formula, space group, experiment, theory, remark, formation energy from the elements [eV/atom]
tetragonal Co4Lu3LaSi4, I4mm, -, rev-vdW-DF2, doubtful: it includes the strain energy of another functional's geometry, -0.71
hexagonal Zn5Ag, P-62m, -, SOGGA, -, -0.05
hexagonal Nb5Ga7Li4O10, P-6m2, -, r2SCAN, -, -1.89
hexagonal AgPd3AuNi, P-6m2, -, optPBE-vdW, -, 0.12
tetragonal SnAg2MgSe4, P-42m, -, r²SCAN+D3(BJ)-ATM, -, -0.56
monoclinic Pt8Co3, C2/m, -, SevenNet-l3i5 (machine-learned potential), -, -0.07
orthorhombic lanthanum trifluoride, Pmmn, LaF3 (P-3c1): formation enthalpy = -1732 kJ/mol, r2SCAN, -, -4.41
tetragonal CuNiZn2, P4/mmm, -, PET-OMat-S (machine-learned potential), -, -0.17
monoclinic TiAlYSrO6, Pc, -, MS2, -, -3.33
orthorhombic lanthanum orthoferrite, Pnma, formation enthalpy = -1374 kJ/mol (298 K), r²SCAN+U+rVV10, -, -2.87
CrB-type PtHf, -, formation enthalpy = -226 kJ/mol (experimental value quoted from Gachon et al.), "MACE-MPA-0 (a learned potential that was trained on PBE), at its own relaxed structure and not DFT's", -, -1.14
ScHfNi2, Amm2, -, r2SCAN, -, -0.47